First-principles data

Within GW (G0W0 from PBE), CdZnS2 (P-4m2) (-1.5% uniaxial strain along [100]) is found to have a calculated smallest direct gap of 2.159 eV. V2B2O5 (P-1) was studied in r²SCAN+U, where its net moment equals 0.00 μB/atom. Within r²SCAN+U, CdMoF6 (R-3) is found to have a density of 4.53 g/cm³ and an energy above competing phases of -19 meV/atom. Within HSE06@PBE, antifluorite Na2Se (Fm-3m) is found to have a calculated smallest direct gap of 2.961 eV. Within PBEsol, at 300 K with vibrations, BaRu4Sb12 (Im-3) is found to have a volume at 300 K with vibrations by PBEsol of 23.89 Å³ per atom. Within r²SCAN, Pb2GaNbO6 (R32) (no spin) is found to have a calculated least direct gap of 2.70 eV. Within r²SCAN+rVV10, Rb2HfBr6 (I4/m) is found to have a calculated band gap of 3.52 eV. CuAlW2O8 (P2) was studied in MACE-MPA-0 (machine-learned potential) (remark: without LO-TO splitting), where its top optical phonon equals 785 cm-1. NiAs-type CoAs was studied in WC+SOC, where its density of states within about 0.2 eV of the Fermi level equals 0.617 states/eV per atom and its mean Fermi velocity equals 4.745 10⁵ m/s. TaI2Cl2 (Immm) was studied in r²SCAN+rVV10 with independent particles and HSE06's gap, where absorption reaches 1 per μm (remark: 0.61 eV above the gap), where its photon energy at which absorption reaches 1 per μm equals 2.61 eV. TaRhW2 (P4/mmm) was studied in DFT-LDA, where its density of states within about 0.2 eV of the Fermi level equals 1.004 states/eV per atom and its mean Fermi velocity equals 4.313 10⁵ m/s. A two-dimensional crystal of GeBi2Te4 (R-3m) (2 layers) was studied in HSEsol, where its calculated band gap equals 0.98 eV. In experiments on bulk GeBi2Te4 (R-3m), the band gap is 0.2 eV. Within r²SCAN, LiNiPd2 (P4mm) is found to have a density of 8.78 g/cm³, an energy above competing phases of 83 meV/atom, a cohesive energy of 3.78 eV/atom and a states at Fermi level of 0.46 per eV per atom. Cu3Au-type NbIr3 was studied in GGA-PBEsol, where its bulk modulus equals 347 GPa. Within GGA-PBEsol, RuCu2Al (Fm-3m) (remark: without LO-TO splitting) is found to have a top optical phonon of 276 cm-1. Within GGA-PBEsol, Al2NP (Pmc2_1) is found to have a hole mass (harmonic mean over directions) of 0.441 m_e, a shear modulus (Hill average) of 63.81 GPa, a Young's modulus (Hill average) of 164.1 GPa, a Poisson's ratio (Hill average) of 0.286 and a Vickers hardness (empirical estimate) of 9.635 GPa.